Computed values

In experiments on BeNaSb (P63/mmc), the volume is 23.10 Å³/atom (diffraction). With ωB97X, we obtain for BeNaSb (space group P$\bar{6}$m2, #187) a cell volume per atom of 24.6 Å³/atom. With r2SCAN+rVV10, we obtain for RbAgZrS3 (space group Cmcm) a cell volume per atom of 23.6 Å³/atom. With r2SCAN meta-GGA, we obtain for InAu$_2$Mg$_3$Ca$_2$ (space group Cm, #8) a cell volume per atom of 23.7 Å³/atom. With CHGNet 0.3.0 (machine-learned potential), we obtain for ZrCaGeO$_5$ (space group C2/c, #15) (under biaxial strain of -0.8% in the (001) plane) a cell volume per atom of 13.9 Å³/atom.